Calculated properties

Y<sub>2</sub>(CN<sub>2</sub>)<sub>3</sub> (space group R-3c), (01-12) surface plane / r²SCAN / adsorption energy of whole H2 in r2SCAN -0.15 eV
ordered CdTe<sub>0.875</sub>Se<sub>0.125</sub> (space group F-43m), nitrogen replacing tellurium, site 4a at 0 0 0 / HSE06 / transition level above valence band (0/-1) 0.08 eV / transition level below conduction band (0/-1) 1.32 eV
Ba<sub>6</sub>AsP<sub>2</sub>S (space group P2<sub>1</sub>/c) / r2SCAN+rVV10 / electrons per atom (filled shells, P 3p) 4.9 / band centre from the Fermi level (filled shells, P 3p) -1.87 eV / electrons per atom (filled shells, S 3p) 5.5 / band centre from the Fermi level (filled shells, S 3p) -3.77 eV
Ta<sub>6</sub>VAl (space group Pm-3) / r²SCAN / permittivity at 633 nm (ε1) -4.8 / permittivity at 633 nm (ε2) 28
tetragonal LaOF(001) on cubic GaSb(100) / r2SCAN+rVV10 with HSE06 band edges / valence offset (film less substrate) -3.67 eV / conduction offset (film less substrate) 2.11 eV
GaGe<sub>2</sub>Sb (space group I-42d) / r2SCAN+rVV10 / calculated least direct gap 0.06 eV
BaAu3Sn (space group P4/nmm) / r²SCAN / permittivity at 633 nm (ε1) -4.8 / permittivity at 633 nm (ε2) 13
ScInTe<sub>3</sub> (space group Cmc2<sub>1</sub>) / r2SCAN+rVV10 and r2SCAN / elastic constant (C44) 5.2 GPa / elastic constant (C55) 20.5 GPa / elastic constant (C66) 14.0 GPa
Rb<sub>3</sub>As (space group P6<sub>3</sub>/mmc) / r2SCAN+rVV10 / electron effective mass 0.15 electron masses
La3ScO (space group Pm-3m) / r2SCAN+rVV10 / mean Bader charge (La) 0.48 e / mean Bader charge (Sc) 0.03 e / mean Bader charge (O) -1.46 e
TiIrP (space group F-43m) / r²SCAN / calculated band gap 1.18 eV
Cu<sub>2</sub>GaScTe<sub>4</sub> (space group I-4), on the lattice of Cu2GaAlTe4 / HSE06 / calculated smallest direct gap 1.844 eV
AgSbSO<sub>2</sub>F<sub>6</sub> (space group P2<sub>1</sub>/c), (010) surface plane, outermost layer O (out of SO), subsurface F, O, S (out of SO), 2 F, Ag (out of AgSb), Sb (out of AgSb), 2 F, O (out of SO), F, F, F, O, S (out of SO) and 2 F / r²SCAN / outer atoms move out from slab middle (O) 0.76 Å
AgPtPS<sub>2</sub> (space group Cmc2<sub>1</sub>) / r²SCAN / gap slope with pressure 7.6 meV/GPa / calculated gap slope with log volume -0.83 eV / calculated least direct gap slope with log volume -1.40 eV / hydrostatic bulk modulus 109 GPa
Mg<sub>2</sub>NbN<sub>3</sub> (space group C2/c), praseodymium replacing magnesium, in the growth that favours it most / r2SCAN with HSE06 band edges (remark: further charges may be stable) / formation energy with Fermi level at valence band top (charge +1) 0.15 eV
ThCr<sub>2</sub>Si<sub>2</sub> (space group I4/mmm) / r²SCAN / largest spin moment within a sphere 3.01 μB; vs measured: ordered moment = 1.2 μB (for Cr, give or take 0.15, at 1.5 K, by neutron diffraction, on a powder)
C12H16Cl2AgN4O2 (space group P-1, no. 2) / HSE06+D3(BJ) (remark: doubtful: a missing or small moment may come from starting with too little spin, or none) / formation energy -0.17 eV per atom
Ag<sub>3</sub>PSe<sub>4</sub> (space group P-43n) / r²SCAN (remark: has imaginary modes) / highest polar longitudinal frequency 397 cm-1
trirutile ZnTa<sub>2</sub>O<sub>6</sub>, tantalum vacancy / r2SCAN with HSE06 band edges / unpaired electrons (charge +3) 0.00 / unpaired electrons (charge 0) 1 / unpaired electrons (charge -5) 0.00
Ba<sub>2</sub>Ag<sub>2</sub>ThSe<sub>5</sub> (space group C2/m), at 300 K / r2SCAN+rVV10 / lattice thermal conductivity (a) 0.88 W/(m K) / lattice thermal conductivity (b) 1.5 W/(m K) / lattice thermal conductivity (c) 0.65 W/(m K)
amorphous (ZnO)<sub>0.817</sub>(In<sub>2</sub>O<sub>3</sub>)<sub>0.183</sub> / r2SCAN+rVV10 (remark: a learned potential made the glass) / harmonic heat capacity (100 K) 0.207 J/(g K) / harmonic heat capacity (150 K) 0.294 J/(g K) / harmonic heat capacity (200 K) 0.359 J/(g K) / harmonic heat capacity (250 K) 0.405 J/(g K) / harmonic heat capacity (300 K) 0.438 J/(g K) / harmonic heat capacity (400 K) 0.477 J/(g K)
AlTi2V2N3 (space group P63/mmc) / r²SCAN / elastic constant (C11) 426 GPa / elastic constant (C12) 105 GPa / elastic constant (C13) 107 GPa / elastic constant (C33) 408 GPa / elastic constant (C44) 146 GPa
Pb<sub>2</sub>Mn<sub>2</sub>S<sub>3</sub>Te (space group Pm) / LDA (remark: not the ground state) / largest spin moment on one atom 4.138 μB / hole mass (harmonic mean over directions) 0.353 m_e
Ge3Cl5F (space group Cm) / r2SCAN + spin-orbit coupling / valence spin splitting 17 meV / valence spin splitting coefficient α 0.07 eV Å / conduction spin splitting 26 meV / conduction spin splitting coefficient α 0.17 eV Å
CaY<sub>2</sub>ZrO<sub>6</sub> (space group R3), at 300 K / r²SCAN / frequency below which heat is carried (50%) 63 cm-1 / frequency below which heat is carried (90%) 157 cm-1
Mo<sub>2</sub>Ga<sub>2</sub>C (space group P6<sub>3</sub>/mmc), at 300 K / r²SCAN (remark: metallic, and in good metals electrons carry most of the heat; the lattice part leaves out scattering by electrons, so may be too high) / electronic thermal conductivity by Wiedemann Franz at 300 K 27 W/(m K) / lattice thermal conductivity (a) 9.3 W/(m K) / lattice thermal conductivity (b) 9.3 W/(m K) / lattice thermal conductivity (c) 6.7 W/(m K)
L10 PdZn (space group P4/mmm) / r2SCAN+rVV10 / volume 13.8 Å³ per atom; vs measured: volume = 14.06 Å³/atom (diffraction)
Gd2Sb (space group I4/mmm) / r2SCAN+rVV10 / bulk modulus 63 GPa
Li2Mg2P3O9N (space group P213), O vacancy, site 12b at 0.01 0.89 0.21 / r2SCAN with HSE06 band edges (remark: further charges may be stable) / transition level above valence band (+2/0) 2.56 eV / transition level below conduction band (+2/0) 4.89 eV / transition level above valence band (0/-1) 5.96 eV / transition level below conduction band (0/-1) 1.49 eV / transition level above valence band (-1/-2) 6.70 eV / transition level below conduction band (-1/-2) 0.75 eV
Cu<sub>5</sub>GeP (space group P4/mmm) / r²SCAN / reflectance (450 nm) 43 % / reflectance (550 nm) 33 % / reflectance (633 nm) 40 % / reflectance (650 nm) 42 %
β-Ga2O3 (space group C2/m), Ca on Ga's site next to a vacancy of Ga / HSE06 (remark: Ca_Ga–v_Ga(0) can rearrange into a lower defect; Ca_Ga–v_Ga can rearrange into a lower defect) / metastable transition level above valence band (+1/0) 0.38 eV / metastable transition level below conduction band (+1/0) 3.81 eV
Sn3S5Se (space group P3m1) / PBEsol / density of states within about 0.2 eV of the Fermi level 0.077 states/eV per atom